First-principles data

cubic SrSnO3 in Pm-3m, (110) surface, ending in half a plane of O over SrSnO, from the bulk band edges; DFT (r2SCAN); surface ionization potential (IP): 6.54 eV [measured: SrSnO3 (Pnma): surface ionisation energy = 7.923 eV (film, 11 nm, in situ UPS)]
GaLaS4Sr in P21/m, (001) facet, outermost layer Sr, subsurface S, from the bulk band edges; r²SCAN+rVV10; surface ionization potential (IP): 3.78 eV
GaInSb2 in Pmc21, (110) facet, thickness t = 11.6 Å; SCAN+rVV10; surface ionization potential (IP): 4.62 eV
wolframite-type InVO4 in P2/c, (11-1) surface, ending in 2 O over O, from the bulk band edges; hybrid DFT (HSE06); surface ionization potential (IP): 8.21 eV